{"compound": "Na2MnGeF6", "space_group": "R3", "method": "r2SCAN+U", "remark": "the magnetic order is undecided", "largest local moment [μB]": 4.26, "μ0M [T]": 0.43, "FM stabilisation energy against the most favourable competing order [meV per magnetic atom]": 0.0}
{"compound": "NaCaAlIrO6", "space_group": "P4/n", "method": "DFT (r2SCAN)", "largest local moment [μB]": 1.00, "μ0M [T]": 0.00, "FM stabilisation energy against the most favourable competing order [meV per magnetic atom]": -132}
{"compound": "CoMn2Si3", "space_group": "P2_1", "method": "DFT (r2SCAN)", "remark": "the magnetic order is undecided", "largest local moment [μB]": 2.17, "μ0M [T]": 0.69, "magnitude of the spin polarisation P at the Fermi energy [%]": 62, "FM stabilisation energy against the most favourable competing order [meV per magnetic atom]": 0.0}
{"compound": "Cr2BaO4", "space_group": "Pmmn", "method": "r2SCAN+U", "largest local moment [μB]": 2.42, "μ0M [T]": 0.00, "FM stabilisation energy against the most favourable competing order [meV per magnetic atom]": -21}
{"compound": "Cs2MnF4", "space_group": "I4/mmm", "method": "r2SCAN+U", "largest local moment [μB]": 4.23, "μ0M [T]": 0.00, "FM stabilisation energy against the most favourable competing order [meV per magnetic atom]": -17}
{"compound": "FeSrNaF6", "space_group": "P2_12_12_1", "method": "r2SCAN+U", "remark": "the magnetic order is undecided", "largest local moment [μB]": 4.08, "μ0M [T]": 0.45, "FM stabilisation energy against the most favourable competing order [meV per magnetic atom]": 0.0}
{"compound": "AgFeCO6Se", "space_group": "R3", "method": "r2SCAN+U+rVV10", "largest local moment [μB]": 3.99, "μ0M [T]": 0.00, "FM stabilisation energy against the most favourable competing order [meV per magnetic atom]": -14}
{"compound": "LiMnVF6", "space_group": "P321", "method": "r2SCAN+U", "remark": "the magnetic order is undecided", "largest local moment [μB]": 4.25, "μ0M [T]": 0.34, "FM stabilisation energy against the most favourable competing order [meV per magnetic atom]": -5}
{"compound": "Al5CoMn", "space_group": "Cmcm", "method": "DFT (r2SCAN)", "largest local moment [μB]": 2.47, "μ0M [T]": 0.00, "magnitude of the spin polarisation P at the Fermi energy [%]": 0.00, "FM stabilisation energy against the most favourable competing order [meV per magnetic atom]": -14}
{"compound": "Fe3MnTaGe", "space_group": "P6_3mc", "method": "r2SCAN+rVV10", "largest local moment [μB]": 3.49, "μ0M [T]": 1.32, "magnitude of the spin polarisation P at the Fermi energy [%]": 3, "FM stabilisation energy against the most favourable competing order [meV per magnetic atom]": 66}
{"compound": "ReMnRh6", "space_group": "P4/mmm", "method": "DFT (r2SCAN)", "largest local moment [μB]": 3.87, "μ0M [T]": 0.00, "magnitude of the spin polarisation P at the Fermi energy [%]": 0.00, "FM stabilisation energy against the most favourable competing order [meV per magnetic atom]": -11}
{"compound": "VIn2O5", "space_group": "Pna2_1", "method": "r2SCAN+U", "remark": "the magnetic order is undecided", "largest local moment [μB]": 0.75, "μ0M [T]": 0.12, "FM stabilisation energy against the most favourable competing order [meV per magnetic atom]": 1}
{"compound": "Ta14W6AsS39", "space_group": "Pm", "method": "r2SCAN+rVV10", "largest local moment [μB]": 0.32, "μ0M [T]": 0.00, "magnitude of the spin polarisation P at the Fermi energy [%]": 0.00, "FM stabilisation energy against the most favourable competing order [meV per magnetic atom]": -8}
{"compound": "Cu5O2(AsO4)2", "space_group": "P-1", "method": "r2SCAN+U", "largest local moment [μB]": 0.70, "μ0M [T]": 0.00, "FM stabilisation energy against the most favourable competing order [meV per magnetic atom]": -11.9}
{"compound": "Ti5Ba2O9", "space_group": "P4/mmm", "method": "DFT (r2SCAN)", "largest local moment [μB]": 0.43, "μ0M [T]": 0.00, "magnitude of the spin polarisation P at the Fermi energy [%]": 0.00, "FM stabilisation energy against the most favourable competing order [meV per magnetic atom]": -13}
{"compound": "RuAgO4", "space_group": "I4_1/a", "method": "DFT (r2SCAN)", "largest local moment [μB]": 0.26, "μ0M [T]": 0.00, "magnitude of the spin polarisation P at the Fermi energy [%]": 0.00, "FM stabilisation energy against the most favourable competing order [meV per magnetic atom]": -7}
{"compound": "LaMnN2", "space_group": "I-42d", "method": "DFT (r2SCAN)", "largest local moment [μB]": 2.85, "μ0M [T]": 0.00, "magnitude of the spin polarisation P at the Fermi energy [%]": 0.00, "FM stabilisation energy against the most favourable competing order [meV per magnetic atom]": -141}
{"compound": "RhCa", "space_group": "Cmcm", "method": "DFT (r2SCAN)", "remark": "the magnetic order is undecided", "largest local moment [μB]": 0.29, "μ0M [T]": 0.00, "magnitude of the spin polarisation P at the Fermi energy [%]": 0.00, "FM stabilisation energy against the most favourable competing order [meV per magnetic atom]": -4}
{"compound": "Al3FeSc3Ge2", "space_group": "P-62m", "method": "DFT (r2SCAN)", "largest local moment [μB]": 1.56, "μ0M [T]": 0.00, "magnitude of the spin polarisation P at the Fermi energy [%]": 0.00, "FM stabilisation energy against the most favourable competing order [meV per magnetic atom]": -52}
{"compound": "B2 FeCo", "space_group": "Pm-3m", "method": "DFT (r2SCAN)", "largest local moment [μB]": 3.09, "μ0M [T]": 2.46, "magnitude of the spin polarisation P at the Fermi energy [%]": 18, "FM stabilisation energy against the most favourable competing order [meV per magnetic atom]": 338.8, "experiment": "ordered moment = 2.9 μB (for Fe, ordered alloy, neutron diffraction and magnetometer), saturation magnetisation = 2.433 T (wairauite)"}
{"compound": "UTlO3", "space_group": "Pm-3m", "method": "DFT (r2SCAN)", "largest local moment [μB]": 0.92, "μ0M [T]": 0.00, "FM stabilisation energy against the most favourable competing order [meV per magnetic atom]": -14}
{"compound": "GaMnNi2", "space_group": "I4/mmm", "method": "DFT (r2SCAN)", "largest local moment [μB]": 3.63, "μ0M [T]": 1.14, "magnitude of the spin polarisation P at the Fermi energy [%]": 1, "FM stabilisation energy against the most favourable competing order [meV per magnetic atom]": 69, "experiment": "GaMnNi2 (Heusler, Fm-3m): saturation magnetisation = 0.603 T (290 K); GaMnNi2 (L2_1, Fm-3m): ordered moment = 2.74 μB (for Mn, extrapolated to 0 K, polarised neutron scattering)"}
{"compound": "VMnNaO4", "space_group": "Pnma", "method": "r2SCAN+U+rVV10", "largest local moment [μB]": 4.12, "μ0M [T]": 0.00, "FM stabilisation energy against the most favourable competing order [meV per magnetic atom]": -5}
{"compound": "VCrO4", "space_group": "P4_1", "method": "r2SCAN+U", "largest local moment [μB]": 2.34, "μ0M [T]": 0.58, "FM stabilisation energy against the most favourable competing order [meV per magnetic atom]": 8, "experiment": "VCrO4 (Cmcm): ordered moment = 2.1 μB (powder, for Cr, 4.2 K, low-resolution neutron diffraction)"}
{"compound": "Bi2CoFeO6", "space_group": "R3", "method": "hybrid DFT (HSE06)", "largest local moment [μB]": 3.93, "μ0M [T]": 0.00, "FM stabilisation energy against the most favourable competing order [meV per magnetic atom]": -10}
{"compound": "Ru4U2Y3", "space_group": "I4/mmm", "method": "DFT (r2SCAN)", "largest local moment [μB]": 1.16, "μ0M [T]": 0.14, "magnitude of the spin polarisation P at the Fermi energy [%]": 45, "FM stabilisation energy against the most favourable competing order [meV per magnetic atom]": 7}
{"compound": "InBa3N3", "space_group": "P2_1/m", "method": "DFT (r2SCAN)", "largest local moment [μB]": 0.25, "μ0M [T]": 0.00, "magnitude of the spin polarisation P at the Fermi energy [%]": 0.00, "FM stabilisation energy against the most favourable competing order [meV per magnetic atom]": -31.9}
{"compound": "Ti9O17", "space_group": "P-1", "method": "DFT (r2SCAN)", "remark": "the magnetic order is undecided", "largest local moment [μB]": 0.29, "μ0M [T]": 0.04, "magnitude of the spin polarisation P at the Fermi energy [%]": 83, "FM stabilisation energy against the most favourable competing order [meV per magnetic atom]": -2}
{"compound": "RuMg2TlO6", "space_group": "R3", "method": "hybrid DFT (HSE06)", "largest local moment [μB]": 1.57, "μ0M [T]": 0.00, "FM stabilisation energy against the most favourable competing order [meV per magnetic atom]": -22.7}
{"compound": "L10 PdNi", "method": "DFT (r2SCAN)", "largest local moment [μB]": 0.96, "μ0M [T]": 0.55, "magnitude of the spin polarisation P at the Fermi energy [%]": 80, "FM stabilisation energy against the most favourable competing order [meV per magnetic atom]": 59}
{"compound": "NiBa3O4", "space_group": "R-3", "method": "r2SCAN+U", "largest local moment [μB]": 1.47, "μ0M [T]": 0.00, "FM stabilisation energy against the most favourable competing order [meV per magnetic atom]": -1}
{"compound": "Be8CoAl8Si7N24", "space_group": "P1", "method": "DFT (r2SCAN)", "largest local moment [μB]": 2.81, "μ0M [T]": 0.00, "FM stabilisation energy against the most favourable competing order [meV per magnetic atom]": -3}